First-principles data

According to r²SCAN, NaSr3OsO6 [R-3c, rhombohedral] has a Na-site V_zz of -1.62 ×10²¹ V/m², an EFG asymmetry parameter η at the Na site of 0.00, a magnitude of e²qQ/h at the Na site of 4.07 MHz, a Na NQR frequency ν_NQR (highest line) of 2.04 MHz, a Sr-site V_zz of -5.96 ×10²¹ V/m² and an EFG asymmetry parameter η at the Sr site of 0.27.

At the r²SCAN level, ScRhAs [P-62m, hexagonal] shows a σ_abs/V for a small spherical nanoparticle in water at λ = 400–700 nm of 11 μm²/μm³ and a σ_abs/V for a small spherical nanoparticle in water at λ = 700–1350 nm of 5.6 μm²/μm³.

At the r²SCAN level, V12GaSi3 [Pmmm, orthorhombic] (remark: metallic, and in good metals electrons carry most of the heat) shows a bulk-to-shear modulus ratio of 2.48, a P-wave velocity V_P of 7.06 km s⁻¹, a shear wave velocity of 3.62 km s⁻¹, a v_m of 4.05 km s⁻¹, a T_D of 514 K and a minimum phonon thermal conductivity of 1.4 W/mK.

At the r²SCAN level, WAl5 [P6322] shows a TCR at room temperature of 0.41 % per K, a ρ(77 K) of 1.1 uOhm cm, an electrical resistivity ρ at room temperature of a 8 nm wire oriented along the most favourable of the three axes of 35 uOhm cm, a current-weighted MFP at room temperature of 24 nm, a τ_Drude (300 K) of 28 fs and an electronic thermal conductivity κ_e at room temperature estimated using the Wiedemann-Franz law of 68 W/mK.

According to r²SCAN+rVV10, LaYBi2 [R-3m, rhombohedral] has a product of resistivity and electron mean free path along the least favourable axis of 111 ×10⁻¹⁶ Ω m².

According to r²SCAN+rVV10, kaolinite (Al2Si2O5(OH)4) has a calculated band gap of 5.76 eV.

At the HSE06 level, RuNi2Al3 [P-3m1, trigonal] shows a lowest zone-centre optic mode frequency (negative when imaginary) of 152.3 cm⁻¹.

According to r²SCAN, BaCu2F8 [C2, monoclinic] (at 300 K) has a percentage ratio of third-order to harmonic forces under classical thermal sampling of 19, a four-phonon percentage of the total scattering rate of heat-carrying phonons of 29 and a percentage of lattice thermal conductivity from wave-like tunnelling of 36.

At the r²SCAN+rVV10 level, C34H26O4 [P-1, triclinic] shows a m_e* (DOS) of 4.5 mₑ, an effective DOS N_c (T = 300 K) of 2.4e+20 cm^-3, a CB1–CB2 separation of 0.22 eV, a valence-band hole effective mass of 3.9 mₑ, a m*_DOS,h of 5.8 mₑ and a valence band effective density of states N_v at room temperature of 3.5e+20 cm^-3.

At the r²SCAN+rVV10 level, P-3m1 Rb2PtC2 (10-10) with an I4/mmm ZrAl3 (001) overlayer (remark: this method failed a lab check: work of separation) shows a W_sep of 0.36 J m⁻².

At the r²SCAN+U level, LiCeP4O12 (20-1) [C2/c, monoclinic] (top layer O, then O and P) shows an outward relaxation of surface O atoms relative to the slab center of -0.12 angstrom.

According to r²SCAN shifted to the HSE06 gap, CuMoO4-III has a n at 589 nm along the indicatrix axis 34° from the crystallographic c axis of 2.28, a n (λ = 589 nm, E at 24° to b) of 2.58 and a principal refractive index at 589 nm (39° from a) of 2.71.

At the r²SCAN level, MgAlO(PO4) [P2_1/c, monoclinic] (at 600 K) shows a κ_L of 4.7 W/mK, a phonon thermal conductivity of the isotopically pure crystal of 4.8 W/mK, a lattice thermal conductivity of a polycrystal with 100 nm grains of 3.6 W/mK, a lattice contribution to the thermal diffusivity of 1.7 mm²/s, an isochoric volumetric heat capacity of 2.86 MJ/(m³ K) and an anharmonic linewidth/frequency (heat-capacity-weighted, %) of 2.8.

According to r²SCAN+rVV10, La8Ge3SbTe4 [R-3m, rhombohedral] has a Ge-site V_zz of 1.19 ×10²¹ V/m², an EFG asymmetry parameter η at the Ge site of 0.59, a magnitude of e²qQ/h at the Ge site of 5.63 MHz, a Ge NQR frequency ν_NQR (highest line) of 0.911 MHz, a Sb-site V_zz of 2.34 ×10²¹ V/m² and an EFG asymmetry parameter η at the Sb site of 0.00.

According to r²SCAN+rVV10 shifted to the HSE06 gap, Na2LiTlCl6 [R3, rhombohedral] has an index of refraction at 589 nm for light polarized perpendicular to the c-axis of 1.82 and a c-axis refractive index at 589 nm of 1.78.

According to HSE06, Ba2ZnS3 [Pnma, orthorhombic] (+0.8% biaxial strain in the (001) plane) has a lattice parameter a of 12.16 angstrom, a unit cell dimension b of 4.253 angstrom, a lattice parameter c of 12.60 angstrom, a ρ of 4.446 g/cm³, an average nearest-neighbor distance of 2.636 angstrom and a d_min(S–first shell) of 2.319 angstrom. Measurements on Ba2ZnS3 (Pnma) find a = 12.05, b = 4.21, c = 12.65 Å (diffraction, on the paper's own axes). Measurements on unstrained Ba2ZnS3 (orthorhombic, Pnma) find a density of 4.52 g/cm³ (calculated from lattice parameters).

According to r²SCAN, LaPdAl [P-62m, hexagonal] has a NN Pd–Al separation of 2.69 angstrom and a NN La–Pd separation of 3.06 angstrom.

At the derived from a search for surface states (r²SCAN) level, Bi3NbO7 [C2221] (remark: may differ on a face or cut of like energy) shows a surface-to-bulk band gap ratio (semilocal DFT) of 98 %.

According to r²SCAN, SrIr4In6 [I-42m, tetragonal] has a formation enthalpy of -0.32 eV atom⁻¹.

At the r²SCAN level, zircon-type NdVO4 shows a C11 of 230 GPa, a C12 of 39.4 GPa, a C13 of 81.2 GPa, a C33 of 309 GPa, a C44 of 41.5 GPa and a C66 of 9.8 GPa.

At the r²SCAN+rVV10 level, Pm-3m RuAl (110) with a Fd-3m YRh2 (110) overlayer shows a W_sep of 4.00 J m⁻², a minimum atom–atom distance between film and substrate of 2.36 angstrom and a Φ(film) − Φ(substrate) of -0.65 eV.

At the HSE06 level, SmDy2YN4 [P2/m] (remark: 4f levels left out) shows a calculated band gap of 0.83 eV.

According to PBEsol+DMFT, hexagonal SrNiO3 [P63/mmc] (+0.8% biaxial strain in the (11-20) plane) has a highest long-lived on-site d-electron moment in the paramagnetic (PM) phase of 0.000 μ_B and a largest instantaneous d-electron local moment of 1.177 μ_B.

According to r²SCAN, SrCdGa4O8 (011) [Imm2, orthorhombic] has an E_surf of 1.14 J m⁻².